Simulation summary

compound, space group, case, experiment, functional, result
gallium orthotantalate (GaTaO4), "Pc, no. 7", -, -, "r2SCAN, harmonic", upper edge divided by lower edge of the lowest-frequency gap in the r2SCAN phonon spectrum (set to 1 without a gap) 1; phonon zero-point energy computed with the r2SCAN functional 74.2 meV/atom; r2SCAN phonon entropy S_ph(298 K) 102.0 J/(mol K)
RuSb2Te, P21/c, element: Sb, -, "r2SCAN, harmonic", upper edge divided by lower edge of the lowest-frequency gap in the r2SCAN phonon spectrum (set to 1 without a gap) 1; phonon zero-point energy computed with the r2SCAN functional 28.6 meV/atom; r2SCAN phonon entropy S_ph(298 K) 140.0 J/(mol K); average vibrational frequency of Sb (r2SCAN) 141 cm⁻¹; r²SCAN average force constant of antimony 161 N/m; r2SCAN rms vibrational amplitude of Sb per Cartesian direction at 0 K 0.0341 Å
LiLuO2, "Pnma, no. 62", element: Li, -, "r2SCAN, harmonic", upper edge divided by lower edge of the lowest-frequency gap in the r2SCAN phonon spectrum (set to 1 without a gap) 1.05; phonon zero-point energy computed with the r2SCAN functional 64.1 meV/atom; r2SCAN phonon entropy S_ph(298 K) 77.6 J/(mol K); average vibrational frequency of Li (r2SCAN) 422 cm⁻¹; r²SCAN average force constant of lithium 81 N/m; r2SCAN rms vibrational amplitude of Li per Cartesian direction at 0 K 0.0821 Å
K2CoH5, P4/mmm, -, -, "r2SCAN, harmonic", upper edge divided by lower edge of the lowest-frequency gap in the r2SCAN phonon spectrum (set to 1 without a gap) 1.98; phonon zero-point energy computed with the r2SCAN functional 132.3 meV/atom; r2SCAN phonon entropy S_ph(298 K) 125.6 J/(mol K)
BaAc2PtO5, P4/mbm, element: Ba, -, "r2SCAN, harmonic", upper edge divided by lower edge of the lowest-frequency gap in the r2SCAN phonon spectrum (set to 1 without a gap) 1.29; phonon zero-point energy computed with the r2SCAN functional 45.1 meV/atom; r2SCAN phonon entropy S_ph(298 K) 273.6 J/(mol K); average vibrational frequency of Ba (r2SCAN) 68 cm⁻¹; r²SCAN average force constant of barium 50 N/m; r2SCAN rms vibrational amplitude of Ba per Cartesian direction at 0 K 0.0461 Å
Re6BeB2, "Pbcn, no. 60", -, -, "r2SCAN, harmonic", upper edge divided by lower edge of the lowest-frequency gap in the r2SCAN phonon spectrum (set to 1 without a gap) 1.41; phonon zero-point energy computed with the r2SCAN functional 50.7 meV/atom; r2SCAN phonon entropy S_ph(298 K) 230.4 J/(mol K)
Rb2Ca9Se9, I4/mmm, -, -, "r2SCAN+rVV10, harmonic", upper edge divided by lower edge of the lowest-frequency gap in the r2SCAN phonon spectrum (set to 1 without a gap) 1; phonon zero-point energy computed with the r2SCAN functional 26.1 meV/atom; r2SCAN phonon entropy S_ph(298 K) 760 J/(mol K)
Li8Ca3MgF16, "I4/mmm, no. 139", -, -, "r2SCAN, harmonic", upper edge divided by lower edge of the lowest-frequency gap in the r2SCAN phonon spectrum (set to 1 without a gap) 1; phonon zero-point energy computed with the r2SCAN functional 57.2 meV/atom; r2SCAN phonon entropy S_ph(298 K) 563 J/(mol K)
TlPaOCl4, "C2/m, no. 12", -, -, "r2SCAN+rVV10, harmonic", upper edge divided by lower edge of the lowest-frequency gap in the r2SCAN phonon spectrum (set to 1 without a gap) 1.3; phonon zero-point energy computed with the r2SCAN functional 29.0 meV/atom; r2SCAN phonon entropy S_ph(298 K) 291.2 J/(mol K)
strontium aluminum niobate (Sr2AlNbO6), "Fm-3m, no. 225", -, -, "r2SCAN, harmonic", upper edge divided by lower edge of the lowest-frequency gap in the r2SCAN phonon spectrum (set to 1 without a gap) 1.17; phonon zero-point energy computed with the r2SCAN functional 65.3 meV/atom; r2SCAN phonon entropy S_ph(298 K) 199 J/(mol K)
ZrBeB, "P63/mmc, no. 194", -, -, "r2SCAN, harmonic", upper edge divided by lower edge of the lowest-frequency gap in the r2SCAN phonon spectrum (set to 1 without a gap) 1.34; phonon zero-point energy computed with the r2SCAN functional 76.8 meV/atom; r2SCAN phonon entropy S_ph(298 K) 45.6 J/(mol K)
thiophosphoryl trifluoride (PSF3), "Pnma, no. 62", -, -, "r2SCAN+D4, harmonic", "upper edge divided by lower edge of the lowest-frequency gap in the r2SCAN phonon spectrum (set to 1 without a gap) 2.86; phonon zero-point energy computed with the r2SCAN functional 69.5 meV/atom; r2SCAN phonon entropy S_ph(298 K) 150.5 J/(mol K); molar heat capacity at constant volume at 298 K (harmonic, r²SCAN) 91.5 J/(mol K)"
TaO(BO3), Pmma, -, -, "r2SCAN, harmonic", upper edge divided by lower edge of the lowest-frequency gap in the r2SCAN phonon spectrum (set to 1 without a gap) 1.1; phonon zero-point energy computed with the r2SCAN functional 96.1 meV/atom; r2SCAN phonon entropy S_ph(298 K) 97.2 J/(mol K)
Cs2PoSeS, "Imm2, no. 44", -, -, "r2SCAN, harmonic", upper edge divided by lower edge of the lowest-frequency gap in the r2SCAN phonon spectrum (set to 1 without a gap) 1.14; phonon zero-point energy computed with the r2SCAN functional 16.6 meV/atom; r2SCAN phonon entropy S_ph(298 K) 253.5 J/(mol K)
K3Ca2La3S8, "R-3m, no. 166", element: Ca, -, "r2SCAN, harmonic", upper edge divided by lower edge of the lowest-frequency gap in the r2SCAN phonon spectrum (set to 1 without a gap) 1; phonon zero-point energy computed with the r2SCAN functional 30.0 meV/atom; r2SCAN phonon entropy S_ph(298 K) 544 J/(mol K); average vibrational frequency of Ca (r2SCAN) 135 cm⁻¹; r²SCAN average force constant of calcium 47 N/m; r2SCAN rms vibrational amplitude of Ca per Cartesian direction at 0 K 0.0585 Å
lithium hexafluoroplumbate(IV) (Li2PbF6), "P-31m, no. 162", element: Pb, -, "r2SCAN, harmonic", upper edge divided by lower edge of the lowest-frequency gap in the r2SCAN phonon spectrum (set to 1 without a gap) 1; phonon zero-point energy computed with the r2SCAN functional 52.9 meV/atom; r2SCAN phonon entropy S_ph(298 K) 207.0 J/(mol K); average vibrational frequency of Pb (r2SCAN) 139 cm⁻¹; r²SCAN average force constant of lead 461 N/m; r2SCAN rms vibrational amplitude of Pb per Cartesian direction at 0 K 0.0308 Å
delafossite CuInO2, R-3m, -, -, "r2SCAN, harmonic", upper edge divided by lower edge of the lowest-frequency gap in the r2SCAN phonon spectrum (set to 1 without a gap) 1.11; phonon zero-point energy computed with the r2SCAN functional 57.9 meV/atom; r2SCAN phonon entropy S_ph(298 K) 95.6 J/(mol K)
ScAuSi, "P-6m2, no. 187", element: Au, -, "r2SCAN, harmonic", upper edge divided by lower edge of the lowest-frequency gap in the r2SCAN phonon spectrum (set to 1 without a gap) 1.13; phonon zero-point energy computed with the r2SCAN functional 36.0 meV/atom; r2SCAN phonon entropy S_ph(298 K) 94.5 J/(mol K); average vibrational frequency of Au (r2SCAN) 97 cm⁻¹; r²SCAN average force constant of gold 132 N/m; r2SCAN rms vibrational amplitude of Au per Cartesian direction at 0 K 0.0316 Å
beta-gallium oxide hydroxide (GaO(OH)), "Pmn21, no. 31", -, "GaO(OH) (Pnma): standard entropy = 51.6 J/(mol K) (298.15 K, low-temperature heat capacity calorimetry)", "r2SCAN+rVV10, harmonic", "upper edge divided by lower edge of the lowest-frequency gap in the r2SCAN phonon spectrum (set to 1 without a gap) 1.62; phonon zero-point energy computed with the r2SCAN functional 133.1 meV/atom; r2SCAN phonon entropy S_ph(298 K) 48.8 J/(mol K); molar heat capacity at constant volume at 298 K (harmonic, r²SCAN) 57.2 J/(mol K)"
CsRb2Ag3Bi2, "R3m, no. 160", element: Rb, -, "r2SCAN, harmonic", upper edge divided by lower edge of the lowest-frequency gap in the r2SCAN phonon spectrum (set to 1 without a gap) 1.38; phonon zero-point energy computed with the r2SCAN functional 12.2 meV/atom; r2SCAN phonon entropy S_ph(298 K) 467.2 J/(mol K); average vibrational frequency of Rb (r2SCAN) 54 cm⁻¹; r²SCAN average force constant of rubidium 16 N/m; r2SCAN rms vibrational amplitude of Rb per Cartesian direction at 0 K 0.0666 Å
NaVMoO6, "P3, no. 143", -, -, "r2SCAN, harmonic", upper edge divided by lower edge of the lowest-frequency gap in the r2SCAN phonon spectrum (set to 1 without a gap) 1.02; phonon zero-point energy computed with the r2SCAN functional 73.2 meV/atom; r2SCAN phonon entropy S_ph(298 K) 172.8 J/(mol K)
Mg3V2B2O4, R-3m, -, -, "r2SCAN, harmonic", upper edge divided by lower edge of the lowest-frequency gap in the r2SCAN phonon spectrum (set to 1 without a gap) 1; phonon zero-point energy computed with the r2SCAN functional 79.8 meV/atom; r2SCAN phonon entropy S_ph(298 K) 151 J/(mol K)
ZnAl2GeN4, "I-4, no. 82", element: Ge, -, "r2SCAN+rVV10, harmonic", upper edge divided by lower edge of the lowest-frequency gap in the r2SCAN phonon spectrum (set to 1 without a gap) 1.08; phonon zero-point energy computed with the r2SCAN functional 88.7 meV/atom; r2SCAN phonon entropy S_ph(298 K) 104.8 J/(mol K); average vibrational frequency of Ge (r2SCAN) 280 cm⁻¹; r²SCAN average force constant of germanium 438 N/m; r2SCAN rms vibrational amplitude of Ge per Cartesian direction at 0 K 0.0324 Å
Ca4HF8, "R-3m, no. 166", -, -, "r2SCAN, harmonic", upper edge divided by lower edge of the lowest-frequency gap in the r2SCAN phonon spectrum (set to 1 without a gap) 1.3; phonon zero-point energy computed with the r2SCAN functional 61.1 meV/atom; r2SCAN phonon entropy S_ph(298 K) 286 J/(mol K)